DFT results

- crednerite CuMnO2: harmonic phonons (r2SCAN, with PBEsol+U's Born charges) r2SCAN wavenumber of the lowest Γ-point optical phonon (negative when imaginary) 124 cm⁻¹, largest vibrational wavenumber at the Brillouin-zone centre (r2SCAN, LO shift omitted) 683 cm⁻¹, softest cell-doubling zone-boundary phonon in r2SCAN (imaginary frequencies given as negative) 43 cm⁻¹, frequency of the leading phonon instability in r²SCAN (negative, 0 if no mode is unstable) 0 cm⁻¹, highest frequency in the r²SCAN phonon dispersion 719 cm⁻¹, average phonon frequency ⟨ω⟩ calculated with r2SCAN 337 cm⁻¹; vs experimental value: highest zone-centre phonon 688.7 cm⁻¹ (powder, Raman scattering)